Computed values

Compound; Space group; System; measured; Functional; Remark; Result
C20H28S4; P-1; -; volume 9.83 Å³/atom (293 K, diffraction); r²SCAN+rVV10; -; volume per atom 9.2 A^3/atom
Na2Cu2ZrS4; C2/m; temperature: 300 K; -; DFT (r2SCAN); -; "a-axis κph within one 100 nm crystallite 1.4 W/m·K; phonon thermal conductivity in the b direction inside one 100 nm grain 2.4 W/m·K; lattice contribution to the thermal conductivity along c within one grain of size 100 nm 0.85 W/m·K"
Tl3WI2Cl6; P-1; -; -; hybrid DFT (HSE06); -; largest sphere-integrated W moment magnitude 0.61 μ_B
ZrPoS; P3m1; -; -; r²SCAN+rVV10; -; formation enthalpy -1.27 eV atom⁻¹
Ba2Ca2Al15; R-3m; -; -; DFT (PBEsol); -; "ρ_calc 3.22 g/cm3; N(EF) 0.54 per eV per atom"
Ti6Al2N; P-3m1; substitutional Zn on the Al site (Zn_Al), sublattice concentration 1/6; -; HISS; doubtful: the cells may differ in a second way, such as a distortion that only some of them made, so their differences needn't come from the stated change; density of states within about 0.4 eV of the Fermi energy 0.512 states/eV per atom
Ba2Bi2S5; C2/m; -; -; r²SCAN+rVV10; -; "avg. on-site spring constant k of Ba 65 N/m; avg. on-site spring constant k of Bi 94 N/m; avg. on-site spring constant k of S 68 N/m"
K2Al2O(OH)6; Aea2; -; -; DFT (r2SCAN); -; "dNN(O–H) 0.97 angstrom; dNN(Al–O) 1.72 angstrom; dNN(K–O) 2.72 angstrom"
zincblende gallium phosphide; F-43m; S–vacancy complex (S_P–V_P); -; hybrid DFT (HSE06); "S_P–v_P can rearrange into a lower defect; shallow levels aren't counted"; highest stable charge state q_max 2 e
BaSn(SO4)2; P-3; -; -; hybrid DFT (HSE06); -; "computed direct band gap 5.16 eV; computed band gap including spin-orbit coupling 5.05 eV; computed spin-orbit-corrected direct band-gap energy 5.10 eV"
ZnAs; Pbca; -; -; phonons at Γ and the response to a field (r²SCAN+rVV10); -; "DC dielectric constant specified in the AMSET settings 22.6; effective polar phonon frequency in energy units 20 meV"
BaCaTe2; R-3m; -; -; PET-OMAD-S (machine-learned potential); without LO-TO splitting; top zone-centre optical mode 182 cm^-1
Tc3Se4Cl; P-1; -; -; hybrid DFT (HSE06); -; computed band gap 1.12 eV
YInO3/LaInO3 interface, coherently strained to (001)-oriented LaInO3; -; -; -; a dielectric-dependent hybrid with spin–orbit coupling; -; "valence band offset of YInO3 with respect to LaInO3 -0.084 eV; computed band gap of YInO3 4.570 eV; computed band gap of LaInO3 4.780 eV"
Fe2CrBr8; Cm; -; -; r²SCAN+U+rVV10; -; "convex hull distance ΔE_hull 100 meV atom⁻¹; ρ_calc 4.14 g/cm3"
Li3BiO4; P42/mnm; -; -; DFT (r2SCAN); -; "pressure derivative of the band gap 35.5 meV/GPa; computed band-gap deformation potential dE_g/d ln V -3.15 eV; computed change in the smallest direct energy gap per unit volumetric strain -2.65 eV; bulk modulus (K) 88.7 GPa"
C10H10LiNO3; C2; -; -; r²SCAN+rVV10; -; "K/G 2.62; longitudinal speed of sound 3.99 km s⁻¹; transverse elastic wave velocity vt 2.01 km s⁻¹; mean sound velocity vm 2.25 km s⁻¹; θD 321 K; minimum lattice thermal conductivity κ_min 1.0 W/m·K"
Ag3Ga2BiSe6; C2/m; -; -; DFT (PBEsol); -; density of states within about 0.4 eV of the Fermi energy 0.228 states/eV per atom
Cd2MnO4; I4/mmm; -; -; DFT (r2SCAN); -; bulk elastic modulus 183 GPa
La4Si2O7S3; I41/amd; La vacancy, site 16h at 0 0.01 0.34; -; hybrid DFT (HSE06); further charges may be stable; "(3+/+) transition level below the conduction band 3.40 eV; (+/3-) transition level above the valence band 1.12 eV; (+/3-) transition level below the conduction band 2.62 eV"
La2GeI2; R-3m; substitutional B on the Ge site (B_Ge); -; hybrid DFT (HSE06); -; "acceptor ionization energy (0/-) 0.63 eV; (0/-) acceptor level below the conduction band 0.07 eV"
NaP5; Pnma; -; -; DFT (r2SCAN); has imaginary modes; maximum phonon wavenumber 497 cm^-1
PbSiGe6C2; Imm2; superlattice with 1/1 periodicity; -; SevenNet-l3i5 (machine-learned potential); -; formation enthalpy 0.39 eV atom⁻¹
NZP-type KHf2(PO4)3; -; -; -; DFT (r2SCAN); -; "number of electrons in occupied 3p states per K atom 6.0; K 3p-band center vs. VBM (occupied states) -11.15 eV; number of electrons in occupied 5d states per Hf atom 1.7; Hf 5d-band center vs. VBM (occupied states) -4.00 eV; number of electrons in occupied 3p states per P atom 1.0; P 3p-band center vs. VBM (occupied states) -5.10 eV"